Compound & Symmetry & System & Functional & Remark & Result \\
\hline
Rb3Mg2PaO6 & C2/m & - & DFT (r2SCAN) & - & E above hull 126 meV per atom; cohesive energy per atom 5.04 eV per atom; ρ 5.72 g cm⁻³; ΔH$_{f}$ (incl. SOC) -2.625 eV per atom \\
monoclinic Sr$_{2}$Pt$_{2}$Zn & #15 & - & DFT (r2SCAN) & - & σ$_{abs}$/V for a small spherical nanoparticle in water at λ = 400–700 nm 22 μm²/μm³; σ$_{abs}$/V for a small spherical nanoparticle in water at λ = 700–1350 nm 7.2 μm²/μm³ \\
rhombohedral Nb$_{7}$Co$_{6}$ & #166 & - & DFT (r2SCAN) & - & lattice vibrational free energy at 50 K 33 meV per atom; lattice vibrational free energy at 100 K 31 meV per atom; lattice vibrational free energy at 200 K 15 meV per atom; lattice vibrational free energy at 298 K -12 meV per atom; lattice vibrational free energy at 600 K -137 meV per atom; lattice vibrational free energy at 1000 K -362 meV per atom \\
YPSe3S & P-1 & Zr on Y's site & hybrid DFT (HSE06) & - & trap level E$_{t}$ − E$_{v}$ (0/+) 1.48 eV; trap depth E$_{c}$ − E$_{t}$ (0/+) 0.66 eV \\
rhombohedral Sc$_{2}$SeS & #166 & - & DFT (PBEsol) & - & volume per atom 18.3 Å3/atom \\
rhombohedral AcSAt & #166 & - & r²SCAN+rVV10 & - & m* of holes parallel to the (001) plane 1.4 m_e; hole effective mass along the c axis 0.55 m_e \\
tetragonal CsLi$_{2}$BaBr$_{5}$ & #123 & - & hybrid DFT (HSE06) & - & calculated minimum direct band gap 5.52 eV; calculated band gap including spin-orbit coupling 5.39 eV \\
In3AsTe3 & Cm & (100) surface, ending in half a plane of In over 2 Te and, on the other side, ending in half a plane of In over Te & r²SCAN+rVV10 & - & average surface formation energy 0.53 J/m^2; mean tensile surface stress averaged over in-plane directions 0.5 N/m \\
rhombohedral CaGa$_{2}$As$_{2}$ & #166 & n-type conduction & r²SCAN with spin–orbit coupling & The undoped crystal's own electrons and holes change the coefficient by 10 μV/K or more up to 10¹⁸ per cm³ at 300 K, up to 10¹⁹ at 600 K and up to 10¹⁹ at 900 K, and the second set's often at heavier doping and lower temperature too. Those values hang on the gap, and on giving electrons and holes the same relaxation time. r2SCAN usually makes a gap too narrow. HSE06 gives these bands a gap of 0.38 eV & largest ratio of power factor to scattering time at room temperature with a thermopower of at least 100 μV/K in magnitude 7.0 ×10¹⁰ W/(m K² s); largest ratio of power factor to scattering time at 600 K with a thermopower of at least 100 μV/K in magnitude 45 ×10¹⁰ W/(m K² s) \\
CuAu-ordered CuAlS$_{2}$ & - & - & DFT (r2SCAN) & - & copper phonon band centre 118 cm^-1; aluminum phonon band centre 322 cm^-1; sulfur phonon band centre 283 cm^-1 \\
orthorhombic Ti$_{2}$WMoS$_{8}$ & #25 & - & DFT (LDA) & doubtful & optical constant k at λ = 589 nm 0.595 \\
NaCaPO4 & Pnma & - & PBEsol ΔSCF, scaled to measurement & - & predicted lowest Ce³⁺ 4f → 5d excitation energy 3.78 eV \\
Sr2ScInSe5 & Cmc21 & - & r²SCAN+rVV10 & - & C11 99.2 GPa; C12 23.0 GPa; C13 31.2 GPa; C22 65.8 GPa; C23 32.9 GPa; C33 69.7 GPa \\
monoclinic Ag$_{2}$ZnSiO$_{4}$ & #7 & - & hybrid DFT (HSE06) & - & calculated E$_{g}$ 2.25 eV \\
monoclinic LiBiI$_{4}$ & #10 & - & hybrid DFT (HSE06) & - & calculated minimum direct band gap 2.68 eV \\
orthorhombic FeIr$_{3}$ & #47 & - & DFT (r2SCAN) & - & C11 532 GPa; C12 231 GPa; C13 136 GPa; C22 459 GPa; C23 230 GPa; C33 570 GPa \\
monoclinic Ca$_{2}$HfNbN$_{4}$ & #10 & - & DFT (r2SCAN) & - & L* (CIELAB colour) 52; a* -4; CIE b* -16; CIELAB chroma C* 17 \\
monoclinic InAlTe$_{3}$ & #9 & T = 600 K & r²SCAN+rVV10 & - & lattice thermal conductivity along the a axis 1.2 W/m-K; κ$_{L}$ along b 0.88 W/m-K; κ$_{lat}$ (c axis) 1.3 W/m-K \\
AlAsO4 & I41/amd & - & hybrid DFT (HSE06) & - & CBM effective mass 0.35 m_e \\
orthorhombic BaY$_{2}$Te$_{4}$ & #62 & Y-on-Ba antisite defect, in the growth regime where the defect forms most readily & r²SCAN+rVV10 with HSE06 band edges & - & energy of defect formation with the Fermi level at the gap centre 0.20 eV \\
Nb2Zn3Al & R-3m & (01-12) surface, ending in half a plane of Nb over ZnAl & DFT (r2SCAN) & - & E$_{vac}$ − E$_{F}$ 4.15 eV \\
Ta6MnAl & Pm-3 & - & DFT (r2SCAN) & - & σ$_{abs}$/V for a small spherical nanoparticle in water at λ = 400–700 nm 13 μm²/μm³; σ$_{abs}$/V for a small spherical nanoparticle in water at λ = 700–1350 nm 3.0 μm²/μm³ \\
Ca2Pt3Ge4 & Cmce & - & DFT (r2SCAN) & - & imaginary part of the interband dielectric function at 3 eV 9.7; imaginary part of the interband dielectric function at 5 eV 8.0 \\
diamond-cubic Ge & Fd-3m & Bi on Ge's site next to Bi on Ge's site & hybrid DFT (HSE06) & - & spin magnetic moment in the +2 charge state 0 μ_B; spin magnetic moment in the 0 charge state 0 μ_B \\